| crystal | space group | system | method | remark | result | lab value |
|---|---|---|---|---|---|---|
| Cs4Re6S13 | C2/c | - | r2SCAN+rVV10 | - | energy above hull 0.0 meV/atom; cohesive energy 4.89 eV/atom; density 6.00 g/cm³; formation energy with spin-orbit coupling -0.905 eV/atom | - |
| orthorhombic Ca2Al2S5 | Ima2 | - | DFT (PBEsol) | without LO-TO splitting | highest zone-center phonon 452 cm⁻¹ | - |
| tetragonal AgCu2O4 | I41/a | - | DFT (r2SCAN) | - | interband ε2 (3 eV) 8.6; interband ε2 (5 eV) 2.4 | - |
| monoclinic RbAgFe2Cl8 | C2/m | - | r2SCAN+U+rVV10 | - | electron density of states mass 16 m_e; effective density of conduction states at 300 K 1.6e+21 per cm³; distance to the next conduction band of its spin 0.01 eV; hole mass 13 m_e; hole density of states mass 8.5 m_e; effective density of valence states at 300 K 6.2e+20 per cm³ | - |
| SrGeF | R-3m | - | DFT (r2SCAN) | - | electron effective mass 0.10 electron masses | - |
| orthorhombic Mg4Te3S | Pmn21 | - | r2SCAN+rVV10 | - | volume 30 Å³ per atom | - |
| hexagonal YTc2 | P63/mmc | - | DFT (r2SCAN) | - | mean Bader basin volume (Y) 14.4 Å³; mean Bader basin volume (Tc) 20.3 Å³ | - |
| monoclinic AgAuS2 | P21/c | - | DFT (r2SCAN) | - | electron mass (at 10° from c) 0.22 m_e; electron mass (at 10° from the normal to the bc plane) 0.87 m_e; electron mass (along b) 1.8 m_e | - |
| α-PbO2-type germanium(IV) oxide | - | +1.5% shear strain between [010] and [100] | DFT (PBEsol) | - | lowest optical phonon at the zone centre (negative if imaginary) 188.7 cm⁻¹; mean electronic relative permittivity 4.591; long-wavelength refractive index (mean over directions) 2.143 | unstrained GeO2 (P42/mnm): electronic permittivity 4.1 (in the basal plane); unstrained GeO2 (amorphous): refractive index 1.6 (glass) |
| hexagonal Zr4RuAlC2 | P-6m2 | - | SCAN | - | density of states within about 0.2 eV of the Fermi level 0.607 states/eV per atom | - |
| tetragonal MnPt3 | P4/mmm | - | WC | not the ground state | density of states within about 0.2 eV of the Fermi level 1.133 states/eV per atom; mean Fermi velocity 3.906 10⁵ m/s; spin polarisation near the Fermi level 39.88 %; largest spin moment on one atom 3.306 μB; orbital moment of the most magnetic element 0.085 μB | MnPt3 (Cu3Au type, Pm-3m): ordered moment 3.64 μB (for Mn, ordered state) |
| Ba20Al5Ru7O44 | Pm | - | DFT (r2SCAN) | - | volume 16 Å³ per atom | - |
| YHfRhIr | F-43m | 193Ir Mössbauer spectrum | DFT (r2SCAN) | - | isomer shift against Ir metal (Ir) 1.85 mm/s; quadrupole splitting (Ir) 0.00 mm/s | - |
| L10 AuCu | P4/mmm | +0.8% uniaxial strain along [110] | HSEsol | - | density of states within about 0.2 eV of the Fermi level 0.244 states/eV per atom | - |
| trigonal Zn4SeTe3 | P3m1 | - | DFT (r2SCAN) | without LO-TO splitting | highest zone-center phonon 219 cm⁻¹ | - |
| monoclinic Mg3Te2S | Cm | - | rVV10 | - | density 3.303 g/cm³; mean distance to the nearest neighbour 2.618 Å; lattice constant a 7.785 Å; lattice constant b 13.49 Å; lattice constant c 7.363 Å; β of the conventional cell 110.5 ° | - |
| tetragonal Hf6MoPd | I4/mmm | - | DFT (r2SCAN) | - | plasma frequency 3.44 eV; rms Fermi velocity 2.74 ×10⁵ m/s; resistivity times mean free path 12.7 ×10⁻¹⁶ Ω m²; lowest plasma frequency 2.71 eV; highest plasma frequency 3.75 eV; resistivity times mean free path along best axis 11.2 ×10⁻¹⁶ Ω m² | - |
| B20 nickel monosilicide | P213 | substitutional aluminum impurity at the silicon site, 1 in 16 | r2SCAN+rVV10 | - | substitution energy -1.1 eV | - |
| Hf2IrGe2 | P4/mbm | on the lattice of Ta2IrGe2 | vdW-DF-cx | - | density of states within about 0.2 eV of the Fermi level 0.466 states/eV per atom | - |
| tetragonal Ni5SnAs | P4/mmm | - | DFT (r2SCAN) | - | states at the Fermi level 0.70 per eV per atom | - |
| monoclinic Li4SeO5 | C2/c | interstitial hydrogen | r2SCAN with HSE06 band edges | - | transition level above valence band (+1/0) 3.17 eV; transition level below conduction band (+1/0) 1.64 eV; transition level above valence band (0/-1) 3.63 eV; transition level below conduction band (0/-1) 1.18 eV | - |
| rhombohedral NaLiSr2Br6 | R3 | - | hybrid DFT (HSE06) | - | calculated least direct gap 5.74 eV; calculated band gap with spin-orbit coupling 5.58 eV; calculated least direct gap with spin-orbit coupling 5.58 eV | - |
| orthorhombic Ca2FeAlO5 (C4AF) | Pnma | - | r2SCAN+U | - | energy above hull 12 meV/atom; density 3.85 g/cm³ | Ca2FeAlO5 (Ima2): density 3.77 g/cm³ |
| cubic antiperovskite Sr3PN | - | - | DFT (r2SCAN) | - | volume 26 Å³ per atom | - |
| triclinic Rb4Nb2Si8O23 | P-1 | - | r2SCAN shifted to the HSE06 gap | - | onset of direct absorption at 1 per μm 5.80 eV; calculated onset above band gap 0.08 eV; onset of direct absorption at 10 per μm 6.07 eV; direct absorption at 589 nm 0.00 per μm; efficiency of an ideal solar cell 0.5 μm thick by direct absorption 0.0 % | - |
| orthorhombic BiVO4(010) with a cubic BAs(110) overlayer | - | - | r2SCAN+rVV10 with HSE06 band edges | - | valence offset (film less substrate) 2.68 eV; conduction offset (film less substrate) 0.881 eV | - |
| orthorhombic BaSr2O3 | Immm | - | r2SCAN+rVV10 | - | magnetic moment 0.0 μB per atom | - |
| cubic PrP (praseodymium monophosphide) | Fm-3m | - | hybrid DFT (HSE06) | - | undoped conductivity over relaxation time (300 K) 49 ×10¹⁸ per Ω m s; undoped conductivity over relaxation time (600 K) 52 ×10¹⁸ per Ω m s; undoped conductivity over relaxation time (900 K) 55 ×10¹⁸ per Ω m s | - |
| zircon-type yttrium orthoarsenate | - | - | AMSET without the carriers' screening of phonons (r2SCAN's bands fitted to HSE06's, with spin-orbit coupling) | - | mobility of electrons at 900 K by AMSET 6 cm²/(V s); peak power factor with electrons at 900 K by AMSET 2.1 μW/(cm K²); Seebeck coefficient with 10¹⁹ electrons per cm³ at 900 K by AMSET -328 μV/K; peak figure of merit with electrons at 900 K for an assumed lattice 0.16; mobility of electrons at 900 K by AMSET along the second-best axis 6 cm²/(V s); rate at which polar phonons scatter electrons in the pure crystal at 900 K 550.7 per ps | - |
| Ba4Nb2TeO12 | R3m | - | DFT (r2SCAN) | without LO-TO splitting | highest zone-center phonon 861 cm⁻¹ | - |
| hexagonal Nb4InC2N | P-6m2 | - | DFT (r2SCAN) | - | shear modulus 125 GPa; Young's modulus 312 GPa; Poisson ratio 0.25; density 8.04 g/cm³; hydrostatic bulk modulus 210 GPa; universal anisotropy index 0.05 | - |
| orthorhombic Ca3TeSe2 (001) | Immm | - | r2SCAN+rVV10 | - | surface energy 0.5 J/m² | - |